DFT results

r2SCAN meta-GGA predicts that BaScS2F [P4/mmm] has a formation energy from the elements of -2.90 eV/atom.
HSE06 hybrid DFT predicts that ordered AgIn<sub>0.5</sub>Al<sub>0.5</sub>Se<sub>2</sub> [I-4, tetragonal] has a formation energy from the elements of -0.66 eV/atom.
r2SCAN meta-GGA predicts that Mn4NbW [F-43m] has a formation energy from the elements of 0.08 eV/atom.
optB86b-vdW predicts that perovskite KCuF<sub>3</sub> [I4/mcm, tetragonal] has a formation energy from the elements of -2.23 eV/atom.
WC predicts that ordered ScTe<sub>0.75</sub>Se<sub>0.25</sub> [Cmmm, orthorhombic] (Imma-ordered, unlike-pair fraction 42%) (remark: doubtful: it includes the strain energy of another functional's geometry) has a formation energy from the elements of -1.32 eV/atom.
r2SCAN+rVV10 predicts that Ba<sub>2</sub>BiSbS<sub>5</sub> [Cmc2<sub>1</sub>, orthorhombic] has a formation energy from the elements of -1.30 eV/atom.
DFT-LDA predicts that Cu<sub>3</sub>GeN [Pm-3m, cubic] has a formation energy from the elements of 0.33 eV/atom.
r2SCAN, corrected for spin-orbit coupling gives cesium mercury sulfide (Cs<sub>2</sub>Hg<sub>3</sub>S<sub>4</sub>) [Ibam, orthorhombic] a formation energy from the elements of -0.74 eV/atom.
optB88-vdW predicts that ordered Hf<sub>0.25</sub>Ti<sub>0.25</sub>Zr<sub>0.5</sub>Te<sub>2</sub> [C2, monoclinic] has a formation energy from the elements of -0.86 eV/atom.
r2SCAN+rVV10 gives silver niobium sulfide (AgNb<sub>2</sub>S<sub>4</sub>) [P3m1, trigonal] a formation energy from the elements of -1.06 eV/atom.
r2SCAN meta-GGA predicts that LiGdSe2 [I41/amd] has a formation energy from the elements of -1.91 eV/atom.
r2SCAN meta-GGA predicts that magnesium cadmium zinc selenide (Mg<sub>3</sub>Cd<sub>2</sub>ZnSe<sub>6</sub>) [P-4m2, tetragonal] has a formation energy from the elements of -1.12 eV/atom.
r2SCAN+rVV10 gives α-As<sub>4</sub>S<sub>4</sub> a formation energy from the elements of -0.14 eV/atom. Experiment gives As4S4 (P21/c) a formation enthalpy of -36 kJ/mol for AsS (α, realgar, 298.15 K).
r2SCAN meta-GGA gives cesium tin hydride (Cs<sub>2</sub>SnH<sub>6</sub>) [P-3m1, trigonal] a formation energy from the elements of -0.10 eV/atom.
PET-OMAD-S (machine-learned potential) gives Li<sub>3</sub>ClIBr [Cc, monoclinic] a formation energy from the elements of -1.60 eV/atom.
r2SCAN+rVV10 predicts that Ba7Bi3O2 [I4/mmm] has a formation energy from the elements of -1.73 eV/atom.
WC predicts that ordered Sr<sub>1.5</sub>Ca<sub>0.5</sub>Cu [P4/mmm, tetragonal] has a formation energy from the elements of 0.05 eV/atom.
r2SCAN+U gives CdFe<sub>3</sub>(CO<sub>3</sub>)<sub>4</sub> [P1, triclinic] a formation energy from the elements of -1.58 eV/atom.
PET-OMAD-S (machine-learned potential) gives KRbAl2S4 [Pm] a formation energy from the elements of -1.28 eV/atom.
r2SCAN meta-GGA gives SrAuP [P63/mmc] a formation energy from the elements of -1.05 eV/atom.
r2SCAN meta-GGA predicts that MoCoPt2 [Pmmn] has a formation energy from the elements of -0.23 eV/atom.
r2SCAN+rVV10 gives KNbSe2 [Cm] a formation energy from the elements of -1.17 eV/atom.
r2SCAN meta-GGA predicts that rocksalt YSe [Fm-3m, cubic] (nonmagnetic calculation) has a formation energy from the elements of -2.01 eV/atom.
r2SCAN meta-GGA gives CoNiP6 [C2/m] a formation energy from the elements of -0.41 eV/atom.
SevenNet-l3i5+D3(BJ) (machine-learned potential) predicts that a sheet of In3GaTe2Se2 has a formation energy from the elements of -0.31 eV/atom.
r2SCAN meta-GGA gives the Hf-Zr-Ag compound HfZrAg [I4mm, tetragonal] a formation energy from the elements of -0.11 eV/atom.
OFR2 gives niobium oxide (NbO) [P4/nmm, tetragonal] a formation energy from the elements of -1.85 eV/atom. Experiment gives NbO (Pm-3m) a formation enthalpy of -419.7 kJ/mol (298 K, Kubaschewski thermochemical tables).
r2SCAN meta-GGA gives molybdenum nickel phosphide (MoNi<sub>4</sub>P) [P2<sub>1</sub>/m, monoclinic] a formation energy from the elements of -0.26 eV/atom.
r2SCAN+rVV10 predicts that GeSb<sub>2</sub>Te<sub>4</sub> [R3m, rhombohedral] has a formation energy from the elements of -0.10 eV/atom. When GeSb2Te4 (layered tetradymite-like, R-3m) is measured, the formation enthalpy is -79.14 kJ/mol (298 K, silver-saturated, extrapolated from 455-505 K, EMF of galvanic cells).
r2SCAN meta-GGA predicts that the Ca-Ir-Au compound Ca<sub>6</sub>Ir<sub>2</sub>Au [Immm, orthorhombic] has a formation energy from the elements of -0.43 eV/atom.
r2SCAN+rVV10 predicts that C<sub>17</sub>H<sub>17</sub>BrO<sub>3</sub> [P-1, triclinic] has a formation energy from the elements of -0.17 eV/atom.
SCAN+rVV10 predicts that Ga4TeSe3 [R3m] (remark: doubtful: it includes the strain energy of another functional's geometry) has a formation energy from the elements of -0.52 eV/atom.